According to PBE, NiB2 (Pmmn) has a formation energy of 0.02 eV atom⁻¹.
At the HSE (33% exact exchange) with PBEsol spin-orbit shift level, a crystal of CuBr grown at anion share 0.74 and a temperature of 190 °C, with sodium doping of 10^16 per cm³ shows an acceptor level measured from the valence-band edge of 0.238 eV.
According to r2SCAN, hexagonal VSe (P6₃/mmc) (at the lattice parameters of VP) has a near-Fermi-level density of states (DOS, window half-width ≈ 0.2 eV) of 0.663 states/eV per atom and a ⟨v_F⟩ of 3.915 10⁵ m/s.
At the PBEsol level, tetragonal Pd₂AgCd (I4/mmm) shows an ω_log of 12.5 meV and a λ × mean-squared phonon energy of 19 meV².
According to r2SCAN with spin-orbit coupling, trigonal BiPt₂Te₃ (P3m1) has a r2SCAN mean spin splitting at E_F of 150 meV.
At the PBE level, Rb2HfAs2 (Ibam) shows a mass density of 4.44 g/cm³ and an atomisation energy per atom of 3.44 eV atom⁻¹.
According to r2SCAN, monoclinic KOs(PO₄)₂ (C2/m) has a volume per atom of 14.1 A^3/atom.
At the GW (G₀W₀@PBE) level, cubic Li₂CuSb (F4̄3m) (+1% axial strain in the [111] direction) shows a calculated E_gap of 0.68 eV.
According to PBEsol, NaCl-type ScAs (-2% biaxial strain parallel to (001)) has a volume per atom of 19.1 A^3/atom. Measurements on unstrained ScAs (Fm-3m) find a volume of 20.39 Å³/atom (diffraction).
At the HSE06 level, the (11-20) surface of GaBP2 (P3m1) (3.5 Å film) shows a surface ionisation energy of 6.05 eV.
According to PBE, orthorhombic PrZn (Cmcm) has a mass density of 6.60 g/cm³, a signed distance to the hull of all other phases (positive above) of 38 meV/atom and a N(E_F) of 0.89 per eV per atom.
According to r2SCAN, AlOI (Pca21) has an electron band mass of 0.37 m₀.
At the PBEsol level, wurtzite BeO (P6₃mc) (10 GPa) shows a relative change in volume ΔV/V_0 of -4.128 %.
According to PBE, cubic PaUTc₂ (Fm3̄m) has a volume per atom of 19.7 A^3/atom.
At the PBE+D3(BJ) level, PtSTe (P3m1) shows a calculated E_gap of 0.00 eV.
At the r2SCAN+rVV10 level, orthorhombic Cs₂HfBi₂ (Ibam) shows a volume per atom of 47.7 A^3/atom.
According to PET-OMAD-S (machine-learned potential), WC-type NbN (P6̄m2) has a volume per atom of 10.7 A^3/atom. As measured, NbN (P-6m2) has a volume of 10.44 Å³/atom (diffraction).
At the anisotropic Eliashberg theory in PBEsol level, tetragonal BaIn₂Ga₂ (I4/mmm) shows a superconducting critical temperature T_c (anisotropic Migdal–Eliashberg) of 0.0 K.
At the MACE-MPA-0 (machine-learned potential) level, trigonal Zn₂SSe (P3m1) (-1.5% biaxial strain parallel to (0001)) shows a volume per atom of 21.5 A^3/atom.
According to r2SCAN, rhombohedral ScRh₃Ir₂ (R3̄m) has a mass density of 14.08 g/cm³, an atomisation energy per atom of 6.23 eV atom⁻¹ and a N(E_F) of 0.806 per eV per atom.
At the r2SCAN level, rhombohedral TiTc₃ (R3̄m) shows a volume per atom of 14.5 A^3/atom.
At the r2SCAN level, hexagonal Fe₂NiBe₃ (P6₃/mmc) shows a mass density of 5.85 g/cm³, an atomisation energy per atom of 4.42 eV atom⁻¹ and a N(E_F) of 0.548 per eV per atom.
At the PBEsol+DMFT at 600 K level, tetragonal BaSrRu₂O₆ (I4/mmm) (double counting: following, kelvin: 600) shows a minimum of the magnetic-ion character at the VBM and at the CBM (DMFT, 0 if gapless or if the gap is set by a wide band) of 0.0 %.
According to WC, rhombohedral Al₂PAs (R3̄m) has a near-Fermi-level density of states (DOS, window half-width ≈ 0.2 eV) of 0.313 states/eV per atom and a ⟨v_F⟩ of 7.149 10⁵ m/s.
At the r2SCAN+rVV10 level, ZrBrCl (P-3m1) shows a mass density of 4.94 g/cm³, a signed distance to the hull of all other phases (positive above) of 10 meV/atom and an atomisation energy per atom of 4.69 eV atom⁻¹.
According to PBEsol, Heusler TiNi₂Al has a lattice parameter along the a axis of 5.828 Å, a mass density of 6.450 g/cm³ and an average distance from each atom to its closest neighbor of 2.524 Å. Measurements on it find a = 5.87 Å and a density of 6.38 g/cm³ (DO3).
At the PET-OMat-S (machine-learned potential) level, tetragonal Ti₂PtAl (I4/mmm) shows a lowest ω_opt(Γ) (< 0 if imaginary) of 123.4 cm^-1.
At the PBEsol level, cubic Na₂Te (Fm3̄m) shows a lowest ω_opt(Γ) (< 0 if imaginary) of 139.0 cm^-1.
According to PBE, Ru3ZnN (Pm-3m) has a calculated E_gap of 0.00 eV.
According to r2SCAN, monoclinic EuPS₃ (P2₁/c) has a volume per atom of 23.4 A^3/atom. In experiments on it, the volume is 23.32 Å³/atom (diffraction).
At the r2SCAN+rVV10 level, hexagonal CsCdCl₃ (P6₃/mmc) shows a mass density of 3.98 g/cm³, a signed distance to the hull of all other phases (positive above) of 7 meV/atom and an atomisation energy per atom of 3.07 eV atom⁻¹.
At the r2SCAN level, cubic Nb₃Ni₂₀B₆ (Fm3̄m) shows a mass density of 8.70 g/cm³, a signed distance to the hull of all other phases (positive above) of -12 meV/atom, an atomisation energy per atom of 5.51 eV atom⁻¹ and a N(E_F) of 0.67 per eV per atom.